According to DD-RSH-CAM, a Li dopant on a Ca site in cubic calcium indium oxide (CaIn$_2$O$_4$) (Fd$\bar{3}$m, no. 227) (remark: further charges may be stable) has a (0/1−) defect level above the top of the valence band of 2.16 eV and a (0/1−) defect level below the bottom of the conduction band of 2.78 eV.

At the r²SCAN level, La2NS (I4/mcm) shows a mass per unit volume of 6.07 g cm⁻³ and a cohesive energy E$_c$ of 5.61 eV atom⁻¹.

At the r²SCAN+rVV10 level, Ima2 Sr2In2O5(100) on P63/mmc CuScO2(11-22) shows a minimum interfacial distance of 1.84 Å.

At the r²SCAN+rVV10 level, monoclinic NbTlOBr$_4$ (C2, no. 5) (absolute temperature 300 K) shows a cubic anharmonicity of the forces at classical thermal amplitudes as a percentage of the harmonic term of 19, a percent of heat-carrying phonon scattering due to four-phonon processes of 24 and a percent of lattice heat conduction due to interband phonon tunneling of 9.

At the r²SCAN level, TiIn2C (P4/nmm) shows a volume per atom of 18.5 Å^3/atom.

According to r²SCAN, trigonal barium ruthenium vanadium oxide (BaRuVO$_6$) (P312, no. 149) has an average Bader volume per Ba atom of 25.4 Å^3, an average Bader volume per Ru atom of 10.0 Å^3, an average Bader volume per V atom of 6.3 Å^3 and an average Bader volume per O atom of 14.6 Å^3.

At the HSE06 level, PbMg5S6 (P3m1) shows a calculated E$_g$ of 2.19 eV.

According to r²SCAN, PdFe2Te4 (C2/m) (spins parallel) has a largest single-site spin moment (m$_{max}$) of 2.784 Bohr magnetons.

At the r²SCAN and r²SCAN+rVV10 level, monoclinic HgAg$_2$SiSe$_3$S (Cm, no. 8) shows a maximum polar LO phonon wavenumber of 530 cm^-1.

At the r²SCAN-L level, monoclinic Zn-Al compound Zn$_3$Al (C2/m, no. 12) (+2% (010) biaxial strain) shows a calculated E$_g$ of 0.00 eV.

According to r²SCAN+rVV10 shifted to the HSE06 gap, monoclinic CuKTeBr$_6$ (C2, no. 5) has an index of refraction at 589 nm for light polarized perpendicular to the ab-plane of 2.34, a refractive index along the b axis at 589 nm of 2.79 and a n (E ∥ a, λ = 589 nm) of 2.91.

According to r²SCAN+rVV10, Cr(110) on ZrN(001) (rock salt structure) has an ideal work of separation of 2.55 J/m², a work of adhesion (lesser of the work of separation and twice the metal surface energy) of 2.55 J/m², a Young contact angle θ$_Y$ of 101 ° and an interlayer distance at the interface of 2.40 Å.

At the PBEsol+D3 level, rhombohedral indium gallium aluminum nitride (In$_5$GaAlN$_7$) (R3m, no. 160) (-1.5% strain along [0001], no Poisson relaxation) shows a calculated smallest valence-to-conduction band gap at the same k-point of 0.774 eV.

According to r²SCAN+rVV10, triclinic CuH$_2$C$_{10}$O$_4$F$_{12}$ (P$\bar{1}$, no. 2) has a volume per atom of 11.2 Å^3/atom. As measured, CuH2C10O4F12 (P-1) has a volume of 12.02 Å³/atom (100 K, diffraction).

At the r²SCAN level, Fe10AlB3 (Fm-3m) shows a mass per unit volume of 6.82 g cm⁻³, an energy relative to the most stable decomposition products of 90 meV atom⁻¹, a cohesive energy E$_c$ of 5.04 eV atom⁻¹ and a density of states at the Fermi level of 0.44 per eV per atom.

At the rSCAN level, rhombohedral La-Pd-Cd compound LaPd$_2$Cd (R$\bar{3}$m, no. 166) shows an average DOS within approximately ±0.2 eV of the Fermi level of 0.498 states/eV per atom and a mean Fermi speed of 5.273 10⁵ m/s.

At the r²SCAN level, cubic La-Ni-Al compound La$_{12}$Ni$_6$Al (Im$\bar{3}$, no. 204) shows a La 5d PDOS per atom integrated over occupied states of 2.3, an E$_F$-referenced center of mass of the occupied La 5d partial DOS of -1.62 eV, a La 4f PDOS per atom integrated over occupied states of 0.2, an E$_F$-referenced center of mass of the occupied La 4f partial DOS of -1.45 eV, a Ni 3d PDOS per atom integrated over occupied states of 8.8 and an E$_F$-referenced center of mass of the occupied Ni 3d partial DOS of -2.14 eV.

At the r²SCAN level, monoclinic Ag-Au-Sn compound AgAu$_2$Sn$_4$ (C2/m, no. 12) shows an ε′(633 nm) of -20 and an ε″(633 nm) of 25.

At the r²SCAN+U level, monoclinic CeAsO$_3$ (P2$_1$/c, no. 14) shows a VBM offset between the two spin channels of 1.49 eV and an absolute difference between majority- and minority-spin CBM energies of 0.49 eV.

At the r²SCAN+rVV10 level, monoclinic Pb$_2$GeS$_4$ (P2$_1$/c, no. 14) shows a K/G of 2.27, a longitudinal sound velocity of 2.81 km/s, a speed of sound (transverse waves) of 1.48 km/s, a Debye-averaged speed of sound of 1.66 km/s, a Θ$_D$ of 168 K and a minimum lattice thermal conductivity κ$_{min}$ of 0.37 W m⁻¹ K⁻¹.

At the r²SCAN+rVV10 level, monoclinic cesium thallium bromide (Cs$_2$TlBr$_3$) (C2/m, no. 12) shows an effective mass of holes at an angle of 11° to [10$\bar{1}$] of 3.8 m0, a hole effective mass along b of 6.2 m0 and an effective mass of holes at an angle of 11° to [101] of 9.0 m0.

At the r²SCAN+rVV10 level, triclinic C$_{10}$H$_{14}$B$_2$Cl$_4$N$_2$O$_4$Pt (P$\bar{1}$, no. 2) shows an elastic stiffness C11 of 24.9 GPa, an elastic stiffness C12 of 12.7 GPa, an elastic stiffness C13 of 23.5 GPa, an elastic stiffness C22 of 18.7 GPa, an elastic stiffness C23 of 15.8 GPa and an elastic stiffness C33 of 32.8 GPa.

According to r²SCAN+rVV10, brannerite-type MgV2O6 (C2/m) (at 300 K) has a phonon thermal conductivity along the a axis of 7.5 W m⁻¹ K⁻¹, a LTC along the b-axis of 12 W m⁻¹ K⁻¹ and a lattice thermal conductivity κ$_l$ in the c direction of 4.4 W m⁻¹ K⁻¹.

According to r²SCAN, zinc-blende AlAs has a slope of E$_g$ versus pressure of -19.5 meV/GPa, a calculated derivative of the band gap with respect to ln V of 1.48 eV, a calculated volume deformation potential of the minimum direct band gap of -8.55 eV and a bulk modulus (K) of 75.9 GPa. Experimentally, AlAs (F-43m) has a bulk modulus of 77 GPa (zincblende).